With r²SCAN, we obtain for a (100)-oriented surface of orthorhombic La5CuTi2O7S5 in Pnma (S-terminated, with O beneath) an occupied surface-state energy referenced to the valence band top of 0.48 eV, a surface LUMO depth below the bulk conduction band minimum of 0.15 eV and an isotropic surface stress f (tensile positive) of -0.1 N/m.

Calculations on trigonal SrCaNiF6 in P-31c with r²SCAN+U yield a local magnetic moment on Ni of 1.76 Bohr magnetons.

Calculations on TbScO3 in Pnma with HSE yield a ΔH_f of -3.70 eV per atom.

With r²SCAN+rVV10, we obtain for tetragonal YBi2Cu2O4S2 in I4/mmm a shear modulus of 45.1 GPa, a tensile modulus of 114 GPa, a Poisson ratio of 0.27, a density ρ of 7.32 g/cm³, a bulk modulus (K) of 77.5 GPa and a universal elastic anisotropy index of 0.70.

With r²SCAN+rVV10 with HSE06 band edges, we obtain for Pnma Ca2Sn(001) on P4/nmm SrHCl(001) a VBM of Ca2Sn relative to SrHCl of 4.43 eV and a CBM of Ca2Sn relative to SrHCl of -0.24 eV.

Calculations on substitutional indium on the palladium site in δ-Pd2Al3 in P-3m1 (substitution level 1/18) with DFT-LDA yield a density of states within about 0.4 eV of the Fermi energy of 0.225 states/eV per atom.

Calculations on Cs3Pa2Se5F2 in I4/mmm with r²SCAN+rVV10 yield a V_zz(F) of 1.83 ×10²¹ V/m² and a η of the EFG at F of 0.00.

With DD-r²SCANH, we obtain for YAgTe2 in P212121 a calculated minimum direct band gap of 1.465 eV.

Calculations on CuAu3Zn4 in R-3m with r²SCAN yield a ΔH_f of -0.18 eV per atom.

With r²SCAN, we obtain for hexagonal Ba5Os3O15Cl in P63cm a bulk modulus B of 56 GPa.

With r²SCAN, we obtain for RbKH2 in R-3m an energy above the convex hull of 4 meV/atom, an E_coh per atom of 1.84 eV per atom and a density ρ of 2.12 g/cm³.

With dielectric-dependent PBE0, we obtain for the interface between Y0.5Zr0.5O1.27N0.32 and GaN (remark: a learned potential made the glass) a calculated E_g of the dielectric of 4.502 eV.

Calculations on Sn3O4 in P21/c with r²SCAN+rVV10 (remark: without LO-TO splitting) yield a highest phonon wavenumber at q = 0 (without LO–TO splitting) of 722 cm⁻¹. In the lab, Sn3O4 (monoclinic, P21/c) shows a highest zone-centre phonon of 700 cm⁻¹ (film, 295 K, Raman).

Calculations on orthorhombic Cd3SnS3Te in Amm2 with SCAN+rVV10 yield a density of states within about 0.2 eV of the Fermi energy of 0.112 states/eV per atom.

Calculations on monoclinic C16H20S2Si2 in P21/c with r²SCAN+rVV10 yield a first-neighbor distance r(C–H) of 1.08 Å, a NN C–C separation of 1.22 Å, a first-neighbor distance r(C–S) of 1.72 Å and a first-neighbor distance r(Si–C) of 1.83 Å.

With r²SCAN+U and HSE06, we obtain for monoclinic MgV4O8 in C2 a high-frequency dielectric constant of 4.70, a phonon contribution to the static permittivity of 9.15, a refractive index n of 2.17, an optical birefringence of 0.101, a sub-bandgap reflectance of 0.136 and an α_el of 19.2 Å³ per formula unit.

With r²SCAN, we obtain for hexagonal MoCo5 in P-62m (remark: metallic, and in good metals electrons carry most of the heat) a Pugh ratio (K/G) of 2.39, a longitudinal sound velocity of 6.02 km s⁻¹, a transverse elastic wave velocity v_t of 3.12 km s⁻¹, a Debye sound velocity v_D of 3.49 km s⁻¹, a Debye characteristic temperature of 463 K and a κ_L,min of 1.4 W m-1 K-1.

With GGA-PBEsol, we obtain for tetragonal BaRuAs in P4/nmm a lowest optical phonon frequency at Γ (imaginary shown as negative) of 64.77 cm⁻¹.

With r²SCAN, we obtain for Mg2Zr2Ti in I4/mmm a density ρ of 4.27 g/cm³, an energy above the convex hull of competing phases of 5 meV/atom, an E_coh per atom of 3.90 eV per atom and a total density of states (TDOS) at E_F of 0.58 per eV per atom.

With r²SCAN+rVV10, we obtain for monoclinic Ge(BF4)2 in C2 an energy above the convex hull of 1 meV/atom, an E_coh per atom of 4.97 eV per atom and a density ρ of 3.20 g/cm³.

Calculations on orthorhombic Fe5RuPd4 in Cmmm ((100)-plane biaxial strain: -2%) with r²SCAN yield a net magnetization of 1.73 μB/atom.

With r²SCAN, we obtain for Sr2LaPt4Sn3 in P-4m2 a position of the reflectivity dip of 410 nm and a minimum reflectance of the dip of 34 %.

With r²SCAN+rVV10, we obtain for IZO glass (In:Zn = 75:25) (remark: a learned potential made the glass) a c_v (harmonic, 100 K) of 0.178 kJ/(kg K), a c_v (harmonic, 150 K) of 0.255 kJ/(kg K), a c_v (harmonic, 200 K) of 0.312 kJ/(kg K), a c_v (harmonic, 250 K) of 0.353 kJ/(kg K), a c_v (harmonic, 300 K) of 0.382 kJ/(kg K) and a c_v (harmonic, 400 K) of 0.417 kJ/(kg K).

Calculations on orthorhombic RuPt in Pmmn with r²SCAN yield a volume of 14.4 Å³ per atom.